{"compound": "Ga2IrLi", "space_group": "No. 225", "experimental value": "band gap 0 eV (a metal, no gap)", "method": "r²SCAN", "computed VBM–CBM gap [eV]": 0.00}
{"compound": "Sn2Rh2Ba", "space_group": "No. 139", "method": "GGA-PBEsol", "lowest zone-center optical phonon frequency (negative if imaginary) [cm-1]": 87.94}
{"compound": "AcLa2O4Br", "space_group": "No. 123", "method": "r²SCAN", "E above hull [meV atom⁻¹]": 44, "cohesive energy [eV per atom]": 6.51, "mass density [g/cm³]": 6.46, "E_form (SOC) [eV per atom]": -3.496}
{"compound": "stannite CdCu2SiTe4", "space_group": "No. 121", "system": "at 600 K", "method": "r2SCAN+rVV10", "frequency ω at which the normalized cumulative κ_L reaches 50% [cm-1]": 28, "frequency ω at which the normalized cumulative κ_L reaches 90% [cm-1]": 74}
{"compound": "Ti2InF8", "space_group": "No. 71", "method": "r2SCAN+U", "saturation magnetic polarisation J_s [T]": 0.063, "Fermi-level spin polarization [%]": 100}
{"compound": "Dy2NdK3O6", "space_group": "No. 12", "method": "r²SCAN", "d_NN(Dy–O) [Å]": 2.31, "d_NN(Nd–O) [Å]": 2.40, "d_NN(K–O) [Å]": 2.74}
{"compound": "Mg4P6N12Te", "space_group": "No. 217", "system": "electrons as charge carriers", "method": "HSE06 + SOC", "S at carrier concentration 1e+18 cm⁻³ and T = 600 K [μV K⁻¹]": -545, "S at carrier concentration 1e+19 cm⁻³ and T = 600 K [μV K⁻¹]": -352, "S at carrier concentration 1e+20 cm⁻³ and T = 600 K [μV K⁻¹]": -190, "S at carrier concentration 1e+21 cm⁻³ and T = 600 K [μV K⁻¹]": -82}
{"compound": "Al2Ag7", "space_group": "No. 164", "method": "r²SCAN", "unscreened Drude ħω_p [eV]": 8.54, "minimum Drude plasma frequency over polarization directions [eV]": 8.16, "localized surface plasmon resonance quality factor −ε_1/ε_2 at 633 nm": 8.0, "solar absorptance of an opaque sample [%]": 17, "visible light transmittance of a 10 nm film [%]": 66, "energy width ΔE of the hyperbolic window [eV]": 0.00}
{"compound": "PdRb2O2(010) surface", "space_group": "No. 71", "system": "6.1 Å film", "method": "LDA", "surface ionization potential (IP) [eV]": 1.18}
{"compound": "ZrY6N7", "space_group": "No. 148", "method": "r²SCAN", "net magnetic moment μ [μB per atom]": 0.00}
{"compound": "zinc-blende InP", "space_group": "No. 216", "system": "nearest-neighbor V(P)–O(P) pair", "method": "r²SCAN", "remark": "the host may rearrange around O_P–v_P(+2); the host may rearrange around O_P–v_P(0)", "transition level (2+/0) above E_v [eV]": 0.44}
{"compound": "BiNO2F6", "space_group": "No. 65", "system": "at 3 GPa", "method": "PBEsol+D3(BJ)", "lowest zone-center optical phonon frequency (negative if imaginary) [cm-1]": -67.71}
{"compound": "C6H18N2O10Te2V2", "space_group": "No. 14", "method": "HSE", "computed E_g^dir [eV]": 4.38, "computed E_g (with SOC) [eV]": 4.30}
{"compound": "YGa/germanium(111)", "method": "r2SCAN with HSE06 band edges", "remark": "this method failed its lab check", "Schottky barrier Φ_n [eV]": 0.49, "Schottky barrier Φ_p [eV]": 0.16}
{"compound": "Hf3TiP4", "space_group": "P3m1", "system": "at 2.5 GPa", "method": "r2SCAN+SOC", "V/N [Å3/atom]": 17.1}
{"compound": "zircon (ZrSiO4)", "system": "point defect Zr(Si), in the growth that favours it most", "method": "r2SCAN with HSE06 band edges", "defect formation energy at mid-gap [eV]": 2.97}
{"compound": "BaCu6As2", "space_group": "P4/mmm", "method": "r²SCAN", "average interband contribution to Im(ε) in the 800–2500 nm range": 16}
{"compound": "crawfordite (Na3SrCO7P)", "method": "r²SCAN", "peak center of the strongest Raman line [cm-1]": 946, "integrated intensity of the strongest Raman line as a percentage of the total": 26, "scattering efficiency of the most intense Raman band [×10⁻⁹ per cm per sr]": 25, "sum of the scattering efficiencies of all Raman lines [×10⁻⁹ per cm per sr]": 95, "orientationally averaged clamped-ion permittivity": 2.42}
{"compound": "V2Mg3O8", "space_group": "No. 64", "method": "r²SCAN", "root-mean-square displacement of Mg along one axis at 0 K [Å]": 0.051, "root-mean-square displacement of V along one axis at 0 K [Å]": 0.036, "root-mean-square displacement of O along one axis at 0 K [Å]": 0.055}
{"compound": "Bi4B6O15", "space_group": "No. 15", "method": "r²SCAN", "computed minimum vertical band gap in the presence of SOC [eV]": 3.30}
{"compound": "Hf5Ge3(0001) surface", "space_group": "No. 193", "system": "terminated by 2 Hf over Hf3Ge3", "method": "r²SCAN", "E_vac − E_F [eV]": 3.10}
{"compound": "LaHPo", "space_group": "P-6m2", "system": "V on La's site", "method": "r2SCAN with HSE06 band edges", "zero-phonon line (ZPL) for hole capture at q = -1 [eV]": 1.29, "Franck-Condon shift d_FC for capture of a hole by a center of charge -1 [eV]": 0.40, "average phonon energy ⟨ħω⟩ for hole trapping at a defect of charge -1 [meV]": 61, "classical barrier height E_b for nonradiative h⁺ capture at q = -1 [eV]": 0.49, "peak photon energy emitted if hole capture by the -1 charge state is radiative [eV]": 0.89, "emission FWHM at 300 K for hole capture in charge state -1 [eV]": 0.40}
{"compound": "CoFe4", "space_group": "No. 69", "method": "r²SCAN", "elastic stiffness C44 [GPa]": 56.3, "elastic stiffness C55 [GPa]": 133, "elastic stiffness C66 [GPa]": 112}
{"compound": "Ti3O5", "space_group": "Cmcm", "system": "(023) surface", "method": "r²SCAN", "E_vac − E_F [eV]": 3.37}